| Crystal | Space group | System | Method | Remark | Result | experiment |
|---|---|---|---|---|---|---|
| Cs(HF)(H2PO4) | Pbca | - | r2SCAN meta-GGA | - | hole mass (along b) 25 m_e; hole mass (along a) 44 m_e | - |
| hexagonal AlSe (aluminum selenide) | No. 186 | - | r2SCAN+rVV10 | - | mean phonon frequency (Al) 291 cm-1; mean phonon frequency (Se) 144 cm-1 | - |
| monoclinic Ag4 Cd1 Ge2 S7 | No. 9 | electrons in the conduction band | HSE06 + spin-orbit coupling | - | Seebeck coefficient at 600 K (doping 1e+18 per cm³) -378 μV/K; Seebeck coefficient at 600 K (doping 1e+19 per cm³) -192 μV/K; Seebeck coefficient at 600 K (doping 1e+20 per cm³) -62 μV/K | - |
| MgZn3S4 | I-42m | N on S's site | r2SCAN with HSE06 band edges | further charges may be stable | emission width at 300 K (electron capture at charge 0) 0.42 eV | - |
| cubic Sc3Al5O12 (scandium aluminum oxide) | No. 230 | - | r2SCAN meta-GGA | - | electronic permittivity by r2SCAN 3.70 | - |
| cubic F6 Hg2 O1 Zn2 | No. 227 | - | r2SCAN meta-GGA | - | electron Frohlich coupling 2.22; electron polaron binding 93 meV; electron polaron mass 0.56 m_e; hole Frohlich coupling 6.43; mean longitudinal polar phonon 41 meV | - |
| tetragonal intermetallic La4ZnIn3 | No. 123 | - | r2SCAN meta-GGA | - | wavelength (dip in reflectance) 650 nm; reflectance (dip in reflectance) 57 % | - |
| monoclinic intermetallic TiV | No. 6 | - | r2SCAN meta-GGA | - | plasma frequency 1.71 eV; rms Fermi velocity 1.40 ×10⁵ m/s; resistivity times mean free path 26.2 ×10⁻¹⁶ Ω m²; lowest plasma frequency 1.62 eV; highest plasma frequency 1.76 eV; resistivity times mean free path along best axis 24.4 ×10⁻¹⁶ Ω m² | - |
| trigonal C1 F2 Sc1 Y1 | No. 156 | - | r2SCAN meta-GGA | - | field gradient Vzz (Y) 3.08 ×10²¹ V/m²; field gradient's asymmetry (Y) 0.00; field gradient Vzz (Sc) 1.68 ×10²¹ V/m²; field gradient's asymmetry (Sc) 0.00; quadrupole coupling size (Sc) 8.96 MHz; highest NQR line (Sc) 1.92 MHz | - |
| Ca2MgO3 | P-3m1 | holes | HSE06 + spin-orbit coupling | - | Seebeck coefficient at 900 K (doping 1e+18 per cm³) 789 μV/K; Seebeck coefficient at 900 K (doping 1e+19 per cm³) 591 μV/K; Seebeck coefficient at 900 K (doping 1e+20 per cm³) 395 μV/K; Seebeck coefficient at 900 K (doping 1e+21 per cm³) 214 μV/K | - |
| CsPSeS2 | Immm | - | r2SCAN+rVV10 | - | highest phonon frequency 676 cm-1; highest longitudinal phonon frequency at gamma 676 cm-1; mean phonon frequency 204 cm-1; Debye temperature of the mean phonon frequency 392 K; widest phonon gap 100 cm-1; zero point energy 38.0 meV/atom | - |
| CuAl2-type Ta2Ni | No. 140 | - | r2SCAN meta-GGA | - | vibrational free energy (50 K) 30 meV/atom; vibrational free energy (100 K) 26 meV/atom; vibrational free energy (200 K) 6 meV/atom; vibrational free energy (298 K) -24 meV/atom; vibrational free energy (600 K) -161 meV/atom; vibrational free energy (1000 K) -402 meV/atom | - |
| orthorhombic intermetallic Fe3Co5 | No. 65 | - | r2SCAN meta-GGA | - | formation energy -0.15 eV/atom | - |
| amorphous Sb43Si19Se28Te10 | - | - | r2SCAN+rVV10 | a learned potential made the glass; this method failed its lab check; its conductivities tend to be low | Allen-Feldman thermal conductivity at 300 K 0.135 W/(m K); thermal diffusivity at 300 K 0.108 mm²/s | - |
| monoclinic Ge1 O8 S2 | No. 15 | 300 K | r2SCAN+rVV10 | - | median speed (heat carriers along the best direction) 2.8 km/s; median lifetime (heat carriers along the best direction) 4.2 ps | - |
| L12 VPt3 | - | - | PET-OMat-S (machine-learned potential) | - | volume 15.0 Å³/atom | volume = 14.49 Å³/atom (diffraction) |
| rhombohedral K3Ac3PaS8 (potassium actinium protactinium sulfide) | No. 166 | - | r2SCAN+rVV10 | - | nearest neighbours (Pa–S) 2.76 Å; nearest neighbours (Ac–S) 2.98 Å; nearest neighbours (K–S) 3.24 Å | - |
| Y3Cu7Zn2 | R-3m | - | r2SCAN meta-GGA | - | states at the Fermi level 0.54 per eV per atom | - |
| SmMgTl | P-62m | - | HSE06 hybrid DFT | - | undoped conductivity over relaxation time (a, 300 K) 22 ×10¹⁸ per Ω m s; undoped conductivity over relaxation time (a, 600 K) 22 ×10¹⁸ per Ω m s; undoped conductivity over relaxation time (a, 900 K) 24 ×10¹⁸ per Ω m s; undoped conductivity over relaxation time (c, 300 K) 72 ×10¹⁸ per Ω m s; undoped conductivity over relaxation time (c, 600 K) 72 ×10¹⁸ per Ω m s; undoped conductivity over relaxation time (c, 900 K) 74 ×10¹⁸ per Ω m s | - |
| V2Mo4Ga3C3 | C2/c | - | r2SCAN meta-GGA | - | electrons per atom (filled shells, Ga 4p) 2.2; band centre from the Fermi level (filled shells, Ga 4p) -3.65 eV; electrons per atom (filled shells, C 2p) 3.1; band centre from the Fermi level (filled shells, C 2p) -5.42 eV | - |
| orthorhombic F2 O4 Rb5 Sb1 | No. 38 | - | HSE06 hybrid DFT | - | calculated band gap 4.62 eV | - |
| NbAsP | P2/m | 1 + 1 superlattice | PET-MAD-S 1.6 (machine-learned potential) | - | formation energy -0.66 eV/atom | - |
| tetragonal intermetallic MoFe3Pt12 | No. 123 | - | r2SCAN meta-GGA | - | site moments (Mo) 0.67 μB | - |
| rhombohedral Co2 Mg1 O6 Sb1 | No. 146 | 600 K | r2SCAN+U | - | lattice thermal conductivity within one 100 nm grain (a) 4.8 W/(m K); lattice thermal conductivity within one 100 nm grain (b) 4.8 W/(m K); lattice thermal conductivity within one 100 nm grain (c) 3.3 W/(m K) | - |